formula & method & unit cell volume \\
\hline
HfSiO4 (hafnon, zircon type, I41/amd, 24 atoms per cell, X-ray diffraction) & experiment & 258.9 Å³, or 10.79 Å³ per atom \\
H2C2O (P-1, Z = 4, 154 K, diffraction) & experiment & 210.8 Å³, or 10.54 Å³ per atom \\
LiH4C3O5S (P-1, 28 atoms per cell, 295 K, diffraction) & experiment & 282.2 Å³, or 10.08 Å³ per atom \\
YBaCuFeO5 (P4mm, 9 atoms per cell) & experiment & 113.8 Å³, or 12.65 Å³ per atom \\
ThSnPt (F-43m, Z = 4) & experiment & 305.6 Å³, or 25.47 Å³ per atom \\
KMgF3 (perovskite, Pm-3m, 5 atoms per cell, pseudocubic one-formula cell) & experiment & 62.71 Å³, or 12.54 Å³ per atom \\
K2NaRhF6 (Fm-3m, 40 atoms per cell, powder, diffraction) & experiment & 584.7 Å³, or 14.62 Å³ per atom \\
BaTeMo2O9 (Pca21, Z = 8, 293 K, diffraction) & experiment & 1489 Å³, or 14.32 Å³ per atom \\
LiCuBP2O11 (P61, Z = 6, 293 K, diffraction) & experiment & 1212 Å³, or 12.62 Å³ per atom \\
Cs3BS3 (P21/c, 28 atoms per cell, diffraction) & experiment & 924.7 Å³, or 33.02 Å³ per atom \\
Zr(MoO4)2 (Pmn21, Z = 2, 295 K, time-of-flight neutron powder diffraction) & experiment & 393.1 Å³, or 17.87 Å³ per atom \\
YbMnO3 (hexagonal, P63cm, 30 atoms per cell, 300 K, neutron powder diffraction) & experiment & 361.4 Å³, or 12.05 Å³ per atom \\
CuH6C6N4 (P21/c, Z = 4, 123 K, diffraction) & experiment & 721.4 Å³, or 10.61 Å³ per atom \\
In2O3 (cubic, Ia-3, Z = 16) & experiment & 1033 Å³, or 12.92 Å³ per atom \\